compound & symmetry & system & experimental value & functional & remark & result \\
\hline
CoFe$_{3}$Hf$_{4}$ & P4/mmm, tetragonal & - & - & DFT-PBEsol & without LO-TO splitting & highest optical phonon frequency at Γ 233 cm^-1 \\
zinc thioaluminate & Pm, monoclinic & - & ZnAl2S4 (Fd-3m): volume = 17.88 Å³/atom (diffraction) & DFT-r2SCAN & - & average volume per atom 20.9 Å³ per atom \\
MgO$_{3}$Zn$_{2}$ & Immm, orthorhombic & - & - & DFT-r2SCAN & - & largest eigenvalue of κ$_{lat}$ (r2SCAN, phonon BTE, T = 300 K) 12.29 W/mK \\
BaO$_{3}$Sn$_{2}$ & Imma, orthorhombic & - & - & HSE06 + spin-orbit coupling & - & intrinsic Seebeck coefficient along the a axis at 600 K -522 μV K⁻¹; intrinsic Seebeck coefficient along the a axis at 900 K -375 μV K⁻¹; intrinsic S$_{bb}$(600 K) 1169 μV K⁻¹; intrinsic S$_{bb}$(900 K) 847 μV K⁻¹; Seebeck coefficient along c at zero doping and T = 600 K -792 μV K⁻¹; Seebeck coefficient along c at zero doping and T = 900 K -608 μV K⁻¹ \\
Ir$_{3}$Si$_{4}$(011) surface & Pnma, orthorhombic & Si termination above Si & - & DFT-r2SCAN & - & mean of the two principal surface stresses (tension positive) 0.5 N/m \\
VMn2Co & Fm-3m & - & - & DFT-r2SCAN & metallic, and in good metals electrons carry most of the heat & B/G 1.91; longitudinal elastic wave velocity (v$_{l}$) 5.80 km/s; transverse elastic wave velocity v$_{t}$ 3.22 km/s; average sound velocity 3.58 km/s; Θ$_{D}$ 460 K; minimum lattice thermal conductivity 1.3 W/mK \\
Gd2CuO4 & Cmce & - & - & DFT-r2SCAN & - & Gd 5d PDOS per atom integrated over occupied states 1.2; occupied Gd 5d band centre relative to the VBM -2.93 eV; Gd 4f PDOS per atom integrated over occupied states 7.1; occupied Gd 4f band centre relative to the VBM -2.54 eV; Cu 3d PDOS per atom integrated over occupied states 9.3; occupied Cu 3d band centre relative to the VBM -2.69 eV \\
N$_{3}$SrZr$_{2}$ & P$\bar{3}$m1, trigonal & - & - & DFT-r2SCAN & - & reflectance difference between polarizations at 633 nm 18 points; ⟨ε$_{2}$^inter⟩ (λ = 800–2500 nm) 9.2; average 700–1350 nm optical absorption per particle volume for a small spherical nanoparticle in water 27.7 μm² per μm³; average 400–700 nm optical absorption per particle volume for a small spherical nanoparticle in water 10.1 μm² per μm³ \\